Computed values

* SrMgIn2I6 (R3): r²SCAN+rVV10 energy above the ground-state hull 77 meV atom⁻¹, E_coh 2.86 eV per atom, crystallographic density D_x 4.42 g/cm3, ΔE_f with SOC -1.063 eV per atom
* C10H8F2O2 (P-1): r²SCAN+rVV10 energy above the ground-state hull 505 meV atom⁻¹, E_coh 4.84 eV per atom, crystallographic density D_x 1.72 g/cm3
* C12H8Cl2N2 (P21/c): r²SCAN+rVV10 energy above the ground-state hull 391 meV atom⁻¹, E_coh 5.10 eV per atom, crystallographic density D_x 1.60 g/cm3
* Li4TiSnO6 (C2): DFT-r2SCAN energy above the ground-state hull 31 meV atom⁻¹, E_coh 5.04 eV per atom, crystallographic density D_x 4.27 g/cm3, ΔE_f with SOC -2.433 eV per atom
* monoclinic ZnGe₂Br₆ (C2/c, monoclinic): r²SCAN+rVV10 energy above the ground-state hull 26 meV atom⁻¹, E_coh 2.76 eV per atom, crystallographic density D_x 4.25 g/cm3
* RbTlMnBr4 (P21/m): r²SCAN+U+rVV10 energy above the ground-state hull 43 meV atom⁻¹, crystallographic density D_x 4.63 g/cm3, ΔE_f with SOC -1.333 eV per atom
* gamma-CsPbI3 (Pnma): r²SCAN+rVV10 energy above the ground-state hull 26 meV atom⁻¹, E_coh 2.82 eV per atom, crystallographic density D_x 5.13 g/cm3, ΔE_f with SOC -1.113 eV per atom [experiment: formation enthalpy = -538.9 kJ/mol, or -1.117 eV/atom (solution calorimetry in DMSO)]
* monoclinic KPbMnCl₆ (C2/c, monoclinic): r²SCAN+U+rVV10 energy above the ground-state hull 72 meV atom⁻¹, crystallographic density D_x 3.26 g/cm3, ΔE_f with SOC -1.449 eV per atom
* triclinic Rb₂IBr₈ (P1̄, triclinic): r²SCAN+rVV10 energy above the ground-state hull 78 meV atom⁻¹, E_coh 2.07 eV per atom, crystallographic density D_x 3.97 g/cm3, ΔE_f with SOC -0.716 eV per atom
* monoclinic BaAuScTe₃ (P2₁/m, monoclinic): r²SCAN+rVV10 energy above the ground-state hull 18 meV atom⁻¹, E_coh 4.28 eV per atom, crystallographic density D_x 6.89 g/cm3, ΔE_f with SOC -1.309 eV per atom
* RbSr2PuO5 (Immm): r²SCAN+U energy above the ground-state hull 17 meV atom⁻¹, crystallographic density D_x 6.05 g/cm3
* triclinic Mn₃FeSn₂(PO₄)₆ (P1, triclinic): r²SCAN+U energy above the ground-state hull 97 meV atom⁻¹, crystallographic density D_x 3.83 g/cm3, ΔE_f with SOC -2.223 eV per atom
* trigonal CsTlW₂O₈ (P3̄m1, trigonal): DFT-r2SCAN energy above the ground-state hull 66 meV atom⁻¹, E_coh 5.45 eV per atom, crystallographic density D_x 5.46 g/cm3, ΔE_f with SOC -1.978 eV per atom
* tetragonal Ca₂MgGe₂O₇ (P4̄2₁m, tetragonal): DFT-r2SCAN energy above the ground-state hull 54 meV atom⁻¹, E_coh 5.37 eV per atom, crystallographic density D_x 3.67 g/cm3
* Ca3FeN3 (Cmcm): DFT-r2SCAN energy above the ground-state hull 0.0 meV atom⁻¹, E_coh 4.54 eV per atom, crystallographic density D_x 3.40 g/cm3
* orthorhombic BiMg₂O₂(PO₄) (Cmcm, orthorhombic): DFT-r2SCAN energy above the ground-state hull 0.0 meV atom⁻¹, E_coh 5.11 eV per atom, crystallographic density D_x 5.19 g/cm3, ΔE_f with SOC -2.453 eV per atom
* rhombohedral BiSbTeSe₂ (R3m, rhombohedral): r²SCAN+rVV10 energy above the ground-state hull 0.0 meV atom⁻¹, E_coh 2.97 eV per atom, crystallographic density D_x 6.83 g/cm3, ΔE_f with SOC -0.265 eV per atom
* rhombohedral Cs₂PbNb₆Br₁₈ (R3̄, rhombohedral): r²SCAN+rVV10 energy above the ground-state hull 0.0 meV atom⁻¹, E_coh 3.92 eV per atom, crystallographic density D_x 5.28 g/cm3, ΔE_f with SOC -1.247 eV per atom
* hexagonal Gd₃CoAlS₇ (P6₃, hexagonal): DFT-r2SCAN energy above the ground-state hull 21 meV atom⁻¹, E_coh 5.24 eV per atom, crystallographic density D_x 5.20 g/cm3
* monoclinic NaGeCl₃ (P2₁/c, monoclinic): r²SCAN+rVV10 energy above the ground-state hull 28 meV atom⁻¹, E_coh 3.23 eV per atom, crystallographic density D_x 2.46 g/cm3
* Cs2AuNbS4 (Fddd): r²SCAN+rVV10 energy above the ground-state hull 14 meV atom⁻¹, E_coh 4.23 eV per atom, crystallographic density D_x 4.62 g/cm3, ΔE_f with SOC -1.179 eV per atom
* CsKCdF4 (I4mm): DFT-r2SCAN energy above the ground-state hull 32 meV atom⁻¹, E_coh 3.63 eV per atom, crystallographic density D_x 4.34 g/cm3
* trigonal NaLi₂Ba₃H₉ (P3̄m1, trigonal): DFT-r2SCAN energy above the ground-state hull 9 meV atom⁻¹, E_coh 2.67 eV per atom, crystallographic density D_x 3.75 g/cm3
* cubic Fr₂TaBr₆ (Fm3̄m, cubic): r²SCAN+rVV10 energy above the ground-state hull 0.0 meV atom⁻¹, crystallographic density D_x 5.82 g/cm3, ΔE_f with SOC -1.541 eV per atom